Calculated properties

Crystal & Space group & Case & Theory & Remark & Result & observed \\
\hline
amorphous SiO2 & - & H on O's site, mean over sites, Fermi level at the valence band's top, against H2 molecules and O2 molecules & HSE06 & this method failed its lab check; a learned potential made the glass; HSE06 spreads holes too much in silica & E$_{form}$ for charge state +1 1.73 eV; E$_{form}$ for charge state 0 6.34 eV; E$_{form}$ for charge state -1 11.69 eV & - \\
Y2TiS5 & Pnma & - & r2SCAN & - & principal component of the electric field gradient at the yttrium site 3.47 ×10²¹ V/m²; Y-site field-gradient asymmetry parameter 0.34; principal component of the electric field gradient at the titanium site -3.18 ×10²¹ V/m²; Ti-site field-gradient asymmetry parameter 0.71; magnitude of the Ti quadrupole coupling constant 19.0 MHz; Ti NQR frequency ν$_{NQR}$ (highest line) 3.85 MHz & - \\
Tl$_2$ThAs$_2$O$_6$ & C2/m & - & r2SCAN+rVV10 & - & oxygen 2p occupation number per atom 4.8; VBM-referenced center of mass of the occupied O 2p partial DOS -3.16 eV & - \\
V$_6$GaGe & Pm$\bar{3}$ & - & r2SCAN & - & formation enthalpy -0.31 eV/atom & - \\
Ti$_6$Pt$_5$Cu & C2/m & - & r2SCAN & - & formation enthalpy -0.84 eV/atom & - \\
Al$_4$SnO$_7$ & Pmn2$_1$ & (101)-oriented surface & r2SCAN & perhaps lowered by a distortion & specific surface energy 1.20 J/m2 & - \\
Zr$_5$Al$_3$N & P6$_3$/mcm & P substituting for N, 1 in every 4 substituted & HSE06 & - & DOS within ~0.4 eV of E$_F$ 0.514 states/eV per atom & - \\
GaPoBr & P2$_1$/c & - & r2SCAN+rVV10 & - & formation enthalpy -0.56 eV/atom & - \\
BaCa2BiAs & P4mm & - & r2SCAN+SOC & - & ratio of electrical conductivity to relaxation time at 900 K without doping 0.0016 ×10¹⁸ per Ω m s & - \\
CaSbS$_2$Br & C2/m & - & r2SCAN+rVV10 & - & average volume per atom 26.6 A^3/atom & - \\
NiAs-type MgTe & P63/mmc & +3% biaxial strain in the (11-20) plane & AM05 & - & calculated electronic band gap 0.70 eV & unstrained MgTe (phase not stated): band gap = 3.5 eV (approximate) \\
Cs2TaCl6 & P-3m1 & - & vdW-DF-C09 & - & DOS within ~0.4 eV of E$_F$ 0.762 states/eV per atom & - \\
Ba$_2$Nb$_2$O$_7$ & C2/m & - & r2SCAN & - & average electron effective mass 0.82 m0 & - \\
Sr2Rh2O7 & Fd-3m & - & r2SCAN & - & Curie point T$_c$ 235 K; mean-field critical temperature 381 K; T$_{CW}$ 381 K; width of the magnon spectrum 142 meV & - \\
PtBi2S & R-3m & - & r2SCAN & - & platinum 5d occupation number per atom 9.1; occupied Pt 5d band center relative to the Fermi level -3.35 eV; bismuth 6s occupation number per atom 1.9; occupied Bi 6s band center relative to the Fermi level -10.89 eV; bismuth 6p occupation number per atom 2.7; occupied Bi 6p band center relative to the Fermi level -3.71 eV & - \\
KOs$_2$O$_6$ & P$\bar{1}$ & - & r2SCAN & - & B$_0$ 103 GPa & KOs2O6 (Fd-3m): bulk modulus = 154 GPa (295 K, synchrotron powder XRD in a diamond anvil cell to 32.5 GPa) \\
Cd2FeHgTe4 & Pmm2 & - & r2SCAN & - & average volume per atom 33.4 A^3/atom & - \\
cubic HgTe & F$\bar{4}$3m & - & SCAN & - & single-crystal elastic constant C33 52.1 GPa; single-crystal elastic constant C44 21.6 GPa; single-crystal elastic constant C66 21.6 GPa & C44 = 21.16 GPa (single crystal, 290 K, ultrasonic) \\
Ni$_2$Ru$_2$Ir & P2$_1$/m & - & r2SCAN & - & partial DOS of Ni 3d states at E$_F$ per eV and Ni atom 1.15; partial DOS of Ru 4d states at E$_F$ per eV and Ru atom 1.35; partial DOS of Ir 5d states at E$_F$ per eV and Ir atom 0.72 & - \\
HfTiO4 & P-1 & V on Hf's site & HSE06 & further charges may be stable & (2-/3-) CTL above the VBM 4.10 eV; (2-/3-) CTL below the CBM 0.85 eV & - \\
orthorhombic HfMoSi$_{4}$W$_{2}$ & Pmmm & - & PBEsol+DMFT & - & largest paramagnetic-state d-shell local moment at long times 0.096 Bohr magnetons; largest instantaneous d-electron local moment 1.713 Bohr magnetons; quasiparticle mass renormalization 1.030 & - \\
C$_{16}$H$_{10}$N$_4$ & P$\bar{1}$ & - & r2SCAN+rVV10 & - & B/G ratio 2.14; longitudinal acoustic velocity 3.96 km/s; transverse speed of sound 2.12 km/s; mean sound speed 2.37 km/s; θ$_D$ 336 K; minimum lattice thermal conductivity 1.0 W m-1 K-1 & - \\
GeSbTe$_3$ & R3m & - & HSE06 & - & DOS within ~0.2 eV of E$_F$ 0.619 states/eV per atom & - \\
MgGaAlTe4 & I-4 & - & r2SCAN+rVV10 & without LO-TO splitting & highest Γ-point phonon frequency 326 1/cm & - \\